Simulation summary

crystal	symmetry	functional	energy of formation [eV per atom]	experiment
Ra3Te2Se	No. 164	r2SCAN+rVV10	-2.1	-
TlPbYF6	No. 102	r²SCAN	-3.2	-
Cu3VS3Se	No. 160	r2SCAN+SOC	-0.7	-
tetragonal Zr2Cu	-	r²SCAN	-0.1	formation enthalpy = -32.85 kJ/mol (high-temperature calorimetry)